Simulation summary

| Formula | Space group | System | Theory | Remark | Result | experiment |
|---|---|---|---|---|---|---|
| ZnSnAsP | I2_12_12_1, no. 24 | electrons | r2SCAN + spin-orbit coupling | The undoped crystal's own electrons and holes change the coefficient by 10 μV/K or more up to 10¹⁸ per cm³ at 900 K, and the second set's often at heavier doping and lower temperature too. Those values hang on the gap, and on giving electrons and holes the same relaxation time. r2SCAN usually makes a gap too narrow. HSE06 gives these bands a gap of 1.13 eV | highest power factor over relaxation time (300 K) 11 ×10¹⁰ W/(m K² s); highest power factor over relaxation time (600 K) 38 ×10¹⁰ W/(m K² s); highest power factor over relaxation time (900 K) 73 ×10¹⁰ W/(m K² s) | - |
| La10Ga3Ge3 | P-62m, no. 189 | - | r2SCAN | - | Curie temperature 7.5 K; mean field temperature 14 K; Curie Weiss temperature 14 K; magnon bandwidth 41 meV | - |
| LiBiO2 | C2/c | - | r2SCANh | - | calculated band gap 2.5 eV | - |
| Cu4Hg2SiGeS4Se4 | P1, no. 1 | -2.4% equibiaxial strain in (010) | PBEsol | - | volume 20 Å³ per atom | - |
| BaAu6Sn4 | P-6, no. 174 | - | r2SCAN | - | unscreened plasma energy of free electrons 3.71 eV; least unscreened plasma energy over polarisations 3.00 eV; lowest plasmon 11.17 eV; plasmonic quality −ε1/ε2 at 633 nm 0.65; sunlight absorbed by an opaque piece 30 %; daylight through a 10 nm film 25 % | - |
| C2H6Zn | P21/c | - | HSE06+D3 | - | lattice constant b 6.832 Å; density 1.767 g/cm³; mean distance to the nearest neighbour 1.187 Å; β of the conventional cell 119.5 °; shortest distance from C to its first shell of neighbours 1.093 Å; longest distance from C to its first shell of neighbours 1.094 Å | b = 7.497 Å (single crystal, 150 K, single-crystal X-ray diffraction, on the paper's own axes) |
| CsPbTeF | P-6m2 | - | r2SCAN | - | calculated band gap 1.3 eV | - |
| TlCrH2Cl8 | P-1, no. 2 | - | r2SCAN+U+rVV10 | - | field gradient Vzz (Tl) 13.1 ×10²¹ V/m²; field gradient's asymmetry (Tl) 0.91; field gradient Vzz (Cr) 1.72 ×10²¹ V/m²; field gradient's asymmetry (Cr) 0.09; quadrupole coupling size (Cr) 6.23 MHz; highest NQR line (Cr) 3.12 MHz | - |
| LaRu2SnP | P4/nmm | - | r2SCAN | - | field gradient Vzz (La) 7.35 ×10²¹ V/m²; field gradient's asymmetry (La) 0.00; quadrupole coupling size (La) 36.6 MHz; highest NQR line (La) 7.85 MHz; field gradient Vzz (Sn) -12.3 ×10²¹ V/m²; field gradient's asymmetry (Sn) 0.00 | - |
| NaCuPaS3 | Cmcm, no. 63 | - | r2SCAN | - | distance to the next valence band of its spin 0.00 eV | - |
| Mg2Al2Se5 | P-3m1, no. 164 | - | HSE06+D3 | - | lattice constant a 3.860 Å; lattice constant c 16.13 Å; density 3.969 g/cm³; mean distance to the nearest neighbour 2.451 Å; mean spacing of the layers 16.13 Å | a = 3.88 Å |
| cubic SrMg(100) on top of orthorhombic Ti9Se2(010) | - | - | r2SCAN+rVV10 | - | work of separation 1.73 J/m²; shortest distance across 2.69 Å; contact potential -0.56 eV | - |
| Ca2Mn2C2N | C2/m | - | r2SCAN + spin-orbit coupling | - | orbital moments (spins along [−0.14 0 1], Mn) -0.002 μB | - |
| calcite-type InBO3 | R-3c | Si on B's site | r2SCAN with HSE06 band edges | - | transition level below conduction band (+1/0) 0.38 eV | - |
| RhGa contact to AlP(001) | - | - | r2SCAN with HSE06 band edges | this method failed its lab check | electron barrier 0.81 eV; hole barrier 1.45 eV | - |
| LiSr4CuO4(CO3)2 | Amm2, no. 38 | - | HSE06 | - | calculated band gap 2.7 eV | - |
| Cu2AlBS4 | I-4 | Al on Cu's site, site 2a at 0 0 0 | r2SCAN with HSE06 band edges | further charges may be stable | emission width at 300 K (hole capture at charge 0) 0.44 eV | - |
| ZrIrIn | P-62m, no. 189 | - | r2SCAN | - | hydrostatic bulk modulus 157 GPa | - |
| Ca3MgAu4 | P4/mmm, no. 123 | - | r2SCAN | - | plasma frequency 6.18 eV; rms Fermi velocity 7.65 ×10⁵ m/s; resistivity times mean free path 10.9 ×10⁻¹⁶ Ω m²; lowest plasma frequency 5.80 eV; highest plasma frequency 6.36 eV; resistivity times mean free path along best axis 10.7 ×10⁻¹⁶ Ω m² | - |
| MgCo3MnO8 | C2, no. 5 | - | r2SCAN+U | - | gap slope with pressure 10.7 meV/GPa; calculated gap slope with log volume -1.07 eV; calculated least direct gap slope with log volume -1.07 eV; log moment slope with log volume 0.57; hydrostatic bulk modulus 100 GPa | - |
| LiNb7O12 | P2_1/c, no. 14 | - | r2SCAN | - | mean Bader basin volume (Li) 3.6 Å³; mean Bader basin volume (Nb) 11.3 Å³; mean Bader basin volume (O) 13.8 Å³ | - |
| silicon-nitrogen-oxygen glass (40 at.% Si, 40 at.% N and 20 at.% O) | - | S substituting for O (S(O)) | HSE06 | this method failed its lab check in oxides; a learned potential made the glass; often metastable | standard deviation over sites of the transition level above valence band (+2/+1) 0.61 eV; standard deviation over sites of the transition level above valence band (+2/0) 0.36 eV | - |
| K3SbSe4 | R3c, no. 161 | electrons | r2SCAN + spin-orbit coupling | - | Seebeck coefficient at 300 K (doping 1e+18 per cm³) -452 μV/K; Seebeck coefficient at 300 K (doping 1e+19 per cm³) -258 μV/K; Seebeck coefficient at 300 K (doping 1e+20 per cm³) -97 μV/K; Seebeck coefficient at 300 K (doping 1e+21 per cm³) -46 μV/K | - |
| BaCo2F6 | P-31m, no. 162 | +2.4% uniaxial deformation along [11-20], cell otherwise fixed | HSE06 | - | lowest optical phonon at the zone centre (negative if imaginary) 85.85 cm⁻¹ | - |
| CsS2IO8 | C2/m, no. 12 | - | r2SCAN | - | volume 19 Å³ per atom | - |
| skippenite (Bi2TeSe2) | R-3m | - | r2SCAN+rVV10 | - | bulk modulus 33 GPa | - |
| CuCdAlS3 | Cm, no. 8 | neutral Cd vacancy defect (Vac(Cd)), 36-atom simulation cell | PBEsol | doubtful: the moment doesn't fit the electron count, so bands are partly filled on this k-mesh | net spin moment of the cell 0.768 μB; largest spin moment on one atom 0.072 μB | - |
| LaMnGa | P4/nmm, no. 129 | - | SevenNet-0 (machine-learned potential) | not the ground state | bulk modulus 45 GPa | - |
| K2CdTl3 | Cm, no. 8 | - | r2SCAN | - | states at the Fermi level 0.36 per eV per atom | - |
| NbInGa | Cmcm, no. 63 | - | r2SCAN | - | volume 18 Å³ per atom | - |
| Ag13In3 | Amm2, no. 38 | - | MACE-MPA-0 (machine-learned potential) | - | lowest optical phonon at the zone centre (negative if imaginary) 53.38 cm⁻¹ | - |
| hexagonal MoTe2(0001) on top of SnSe(100) [Pnma] | - | - | r2SCAN+rVV10 | - | work of separation 0.395 J/m²; shortest distance across 3.65 Å; interface dipole 0.00466 eV | - |